Calculated properties

formula  space group  case  theory  result  expt.
rock-salt SrS  -  +1.2% uniaxial strain along [111]  PET-MAD-S 1.6+D3(BJ) (machine-learned potential)  energy relative to the unstrained cell 0.793 meV/atom; uniaxial stress, positive in tension 0.824 GPa  -
Ca1 S4 Ta2  Imm2, #44  -  r2SCAN  density 6.32 g/cm³  -
B1 N1  P-6m2, #187  2D sheet, 2 layers  LDA  cleavage energy 0.16 J/m2  -
B1 Ga1 O8 P2  P-4, #81  1 + 1 superlattice  SevenNet-0+D3(BJ) (machine-learned potential)  shear modulus (Hill average) 33.15 GPa; Young's modulus (Hill average) 78.71 GPa; Poisson's ratio (Hill average) 0.187; longitudinal speed of sound in a polycrystal 5.323 km/s; transverse speed of sound in a polycrystal 3.302 km/s; elastic Debye temperature 469.4 K  -
SrTiTa2S6  P-31m  -  r2SCAN  net moment 0.00 μB/atom  -
Ga1 Ge3 Li4  P4/mmm, #123  -  r2SCAN  net moment 0.00 μB/atom  -
wakefieldite (YVO4)  -  -  r²SCAN, with faces that PET-OMat relaxed and DFT didn't  formation energy of a 5 nm particle, from slabs that a learned potential alone relaxed -3.220 eV per atom  -
S4 Sn1 Ti1  P2/m, #10  2D sheet, 2 layers  vdW-DF  cleavage energy 0.33 J/m2  -
Tl3VSe4  I-43m  -  r²SCAN+rVV10  energy of formation -0.63 eV/atom  -
LuBi2O4Br  P4/mmm  -  r2SCAN  density 8.94 g/cm³; energy above competing phases -49 meV/atom; cohesive energy 4.85 eV/atom  -
Be1 Se1 Te1 Zn1  R3m, #160  +1% uniaxial strain along [0001]  PBEsol  transverse speed of sound in a polycrystal 2.562 km/s; elastic Debye temperature 301.6 K  -
B1 KBr  -  -  PBEsol  Poisson's ratio (Hill average) 0.276; longitudinal speed of sound in a polycrystal 3.065 km/s; transverse speed of sound in a polycrystal 1.704 km/s; elastic Debye temperature 172.3 K  Poisson's ratio 0.283 (298.15 K), longitudinal speed of sound 3.08 km/s (298 K), transverse speed of sound 1.696 km/s (rock salt, single crystal, 300 K, Hill average of single-crystal constants, ultrasonic pulse), Debye temperature 174 K (near absolute zero)
Cd2 S3 Se1 Zn2  P3m1, #156  +2.4% uniaxial strain along [1-100]  PBEsol  hole mass (harmonic mean over directions) 0.336 m_e; energy relative to the unstrained cell 2.259 meV/atom; uniaxial stress, positive in tension 1.448 GPa  -
As1 Na3 O1 S3  R3m, #160  ion: Na, by: vacancy  the learned potential PET-MAD (on structures that it relaxed and DFT didn't)  migration barrier for Na by vacancies, by a learned potential 0.15 eV; migration barrier for Na by vacancies in all three directions, by a learned potential 0.15 eV  -
Ag  Fm-3m, #225  at 3 GPa  AM05  mean Fermi velocity 14.26 10⁵ m/s; Drude plasma energy (mean over directions) 9.316 eV; resistivity times mean free path, ρλ (mean over directions) 8.217 10⁻¹⁶ Ω m²  Ag (Fm-3m) at ambient pressure: plasma energy 9.2 eV (Drude plasma energy)
K2 Lu3 Na7 O21 Si6  P6_3/m, #176  -  a learned potential, quasi-harmonic to first order, on a structure that the potential relaxed and DFT didn't  mean linear thermal expansion at 300 K by a learned potential 8.3 10⁻⁶/K; mean linear thermal expansion from 300 to 1000 K by a learned potential 9.7 10⁻⁶/K; mean Grüneisen parameter at 300 K by a learned potential 1.00; thermal pressure coefficient at 300 K by a learned potential 2.21 MPa/K; thermal expansion along a at 300 K by a learned potential 8.5 10⁻⁶/K; thermal expansion along b at 300 K by a learned potential 8.5 10⁻⁶/K  -
Ni1 O2 Ra1  Cmcm, #63  temperature: 300  Boltzmann equation in r²SCAN+rVV10  mean lattice thermal conductivity at 300 K by the Boltzmann equation in r2SCAN 7.24 W/(m K)  -
orthorhombic Bi4Ti3O12  Aea2, #41  -  r2SCAN  density 7.93 g/cm³; energy above competing phases -16 meV/atom; cohesive energy 5.30 eV/atom  density 7.85 g/cm³ (orthorhombic)
antifluorite Be2C  -  at 20 GPa  HSE06  theoretical smallest direct gap 5.344 eV  -
2H-AlP  -  on the lattice of GaP  PBE  static permittivity 10.5  unstrained AlP (zincblende, F-43m): static permittivity 9.9
ZrV2H6  I4/mmm  -  r2SCAN  energy of formation -0.39 eV/atom  -
Al1 Mn2 Pt1  I4/mmm, #139  -  r2SCAN  largest atomic moment 3.80 μB; magnetisation 0.00 T; size of the spin polarisation at Fermi level 0.0 %; lead of parallel spins over the best other order -62 meV per magnetic atom  -
antifluorite Mg2Sn  Fm-3m  -  SCAN  volume 25.7 Å³/atom  volume 25.73 Å³/atom (diffraction)
SrAlGeH  P3m1  +1% biaxial strain in the (0001) plane  HSE06@PBE  theoretical smallest direct gap 1.674 eV  -